Q: What does r²SCAN give for triclinic C$_{14}$H$_{17}$N$_3$S [P$\bar{1}$]?
A: The r²SCAN bandgap excluding SOC is 1.87 eV.

Q: What does r²SCAN give for K6PbF8 [R-3]?
A: The r²SCAN bandgap excluding SOC is 5.55 eV.

Task: estimate the r²SCAN result for tetragonal Na$_2$CdSiS$_4$ [I$\bar{4}$].
Answer: r²SCAN bandgap excluding SOC 3.26 eV

Task: estimate the r²SCAN result for trigonal CsBiCdBr$_6$ [P312].
Answer: r²SCAN bandgap excluding SOC 3.94 eV

Q: What does r²SCAN give for tetragonal Rb$_2$K$_2$SI$_2$ [I4/mmm]?
A: The r²SCAN bandgap excluding SOC is 1.91 eV.

Q: What does r²SCAN give for RbK3Au2Bi2 [Pm]?
A: The r²SCAN bandgap excluding SOC is 1.19 eV.

Task: estimate the r²SCAN result for orthorhombic Sr$_3$AlSb$_3$ [Cmce].
Answer: r²SCAN bandgap excluding SOC 0.83 eV
Experimentally, it has a band gap of 0.7 eV.

Task: estimate the r²SCAN result for orthorhombic AgGaS$_2$.
Answer: r²SCAN bandgap excluding SOC 1.71 eV
Experimentally, AgGaS2 (Pna21) has a band gap of 2.7 eV (nanostructure, 295 K, optical absorption).